{"compound": "ScAgO3", "space_group": "P63cm", "system": "at 8 GPa", "method": "TPSS", "calculated bandgap energy [eV]": 0.00}
{"compound": "SbAsO4", "space_group": "#62", "method": "r2SCAN meta-GGA", "calculated bandgap energy [eV]": 3.81}
{"compound": "LiZnAs (lithium zinc arsenide)", "space_group": "#216", "system": "using the LiZnP cell parameters", "method": "HSE06@PBE", "calculated bandgap energy [eV]": 1.50, "expt.": "unstrained LiZnAs (F-43m): band gap 1.5 eV (direct)"}
{"compound": "BaTaO3Br", "space_group": "Cmc21", "method": "r2SCAN meta-GGA", "calculated bandgap energy [eV]": 3.40}
{"compound": "YSeH", "space_group": "#187", "system": "under uniaxial strain of +2.4% in the [11-20] direction, other dimensions fixed", "method": "r2SCAN meta-GGA", "calculated bandgap energy [eV]": 1.94}
{"compound": "KLuP2S6", "space_group": "Fdd2", "method": "HSE06 hybrid DFT", "calculated bandgap energy [eV]": 4.12}
{"compound": "VTa2N3", "space_group": "#187", "system": "using the Ta2NbN3 cell parameters", "method": "DFT (PBEsol)", "calculated bandgap energy [eV]": 0.00}
{"compound": "BaCa2MgSi2O8", "space_group": "P-3", "method": "HSE06 hybrid DFT", "calculated bandgap energy [eV]": 6.93}
{"compound": "zinc-blende silicon carbide", "system": "+1% (001) biaxial strain", "method": "HSEsol", "calculated bandgap energy [eV]": 2.01, "expt.": "unstrained SiC (β, sphalerite, F-43m): band gap 2.3 eV (298 K)"}
{"compound": "PbPdLu", "space_group": "#189", "method": "r2SCAN meta-GGA", "calculated bandgap energy [eV]": 0.00}
{"compound": "ordered Zn0.75Cd0.25Se", "space_group": "#215", "method": "DFT (PBEsol)", "calculated bandgap energy [eV]": 0.97, "expt.": "Zn0.75Cd0.25Se (alloy, F-43m): band gap 2.46 eV (film, 15 K, photoluminescence)"}
{"compound": "Mo3W3K2Te6", "space_group": "#174", "method": "HSE06 hybrid DFT", "calculated bandgap energy [eV]": 0.39}
{"compound": "CaGeN2", "space_group": "#166", "method": "DFT (PBEsol)", "calculated bandgap energy [eV]": 0.77}
{"compound": "PbSi2O6", "space_group": "#5", "method": "HSE06 hybrid DFT", "calculated bandgap energy [eV]": 3.52}
{"compound": "GdW2N4", "space_group": "Pmm2", "method": "r2SCAN meta-GGA", "calculated bandgap energy [eV]": 0.00}
{"compound": "GaNiGe", "space_group": "#216", "method": "r2SCAN meta-GGA", "calculated bandgap energy [eV]": 0.00}
{"compound": "CuAc2RbSe4", "space_group": "#63", "method": "r2SCAN meta-GGA", "calculated bandgap energy [eV]": 1.41}
{"compound": "Ga4Zn5Co3", "space_group": "#123", "method": "r2SCAN meta-GGA", "calculated bandgap energy [eV]": 0.00}
{"compound": "InGaSn2O6", "space_group": "R3", "method": "DFT (PBEsol)", "calculated bandgap energy [eV]": 0.84}
{"compound": "NaKO", "space_group": "#215", "method": "HSE06 hybrid DFT", "calculated bandgap energy [eV]": 3.31}
{"compound": "MgSiCSe", "space_group": "#160", "system": "using the MgGeCSe cell parameters", "method": "DFT-LDA", "calculated bandgap energy [eV]": 0.00}
{"compound": "GaInPAs", "space_group": "#160", "system": "-1.5% (0001) biaxial strain", "method": "PBE0@PBE", "calculated bandgap energy [eV]": 1.56}
{"compound": "In2ScP3S12", "space_group": "#82", "method": "HSE06 hybrid DFT", "calculated bandgap energy [eV]": 2.84}
{"compound": "hcp hafnium", "space_group": "#194", "system": "+2% (0001) biaxial strain", "method": "r2SCAN meta-GGA", "calculated bandgap energy [eV]": 0.00, "expt.": "unstrained Hf (hcp, P63/mmc): band gap 0 eV (a metal, no gap)"}
{"compound": "AlCaLiN2", "space_group": "#14", "method": "HSE06 hybrid DFT", "calculated bandgap energy [eV]": 4.01}
{"compound": "InTh3", "space_group": "#221", "method": "r2SCAN meta-GGA", "calculated bandgap energy [eV]": 0.00}
{"compound": "MgY", "space_group": "#221", "system": "using the YIr cell parameters", "method": "DFT-LDA", "calculated bandgap energy [eV]": 0.00}
{"compound": "HgBr2 (mercuric bromide)", "space_group": "#166", "method": "HSE06 hybrid DFT", "calculated bandgap energy [eV]": 3.25, "expt.": "HgBr2 (Cmc21): band gap 3.6 eV (diffuse reflectance)"}
{"compound": "wurtzite BeO", "space_group": "P63mc", "system": "at 5 GPa", "method": "HSE03", "calculated bandgap energy [eV]": 9.50, "expt.": "BeO (wurtzite, P63mc) at ambient pressure: band gap 10.6 eV"}
{"compound": "ordered Ga0.5Al0.5Sb", "space_group": "#115", "method": "HSE06@PBE", "calculated bandgap energy [eV]": 1.00}
{"compound": "zinc-blende boron phosphide", "method": "DFT-LDA", "calculated bandgap energy [eV]": 1.21, "expt.": "band gap 2.1 eV (zincblende, 300 K)"}
{"compound": "ordered Cs0.5K1.5O", "space_group": "#166", "method": "HSE06 hybrid DFT", "calculated bandgap energy [eV]": 1.96}